Simulation summary

When TlBiF6 (space group P-31c, no. 163) is calculated with HSE06, the computed least direct gap is 4.16 eV, the computed band gap with spin-orbit coupling is 3.75 eV and the computed least direct gap with spin-orbit coupling is 3.96 eV.
When GaBF4 (space group Pnma) is calculated with HSE06, the computed least direct gap is 6.14 eV and the computed band gap with spin-orbit coupling is 6.13 eV.
We ran HSE06 on CaCr2O2(PO4)2 (space group Fddd) and found that its computed least direct gap is 0.53 eV.
We ran r²SCAN+rVV10 on C4H4N8 (space group P21/c, no. 14) and found that its computed least direct gap is 2.99 eV.
When IrTeI (space group P21/m, no. 11) is calculated with HSE06, the computed least direct gap is 1.54 eV, the computed band gap with spin-orbit coupling is 1.27 eV and the computed least direct gap with spin-orbit coupling is 1.42 eV.
Experimentally, MgNb2O6 (Pbcn) has an optical gap of 4.2 eV (single crystal, 15 K, optical absorption edge). When MgNb2O6 (space group Pbcn) is calculated with B3LYP, the computed least direct gap is 5.49 eV.
When Rb6In3As5 (space group Cmce) is calculated with HSE06, the computed least direct gap is 1.11 eV.
When RbRhF4 (space group C2/c, no. 15) is calculated with HSE06, the computed least direct gap is 3.04 eV and the computed band gap with spin-orbit coupling is 2.97 eV.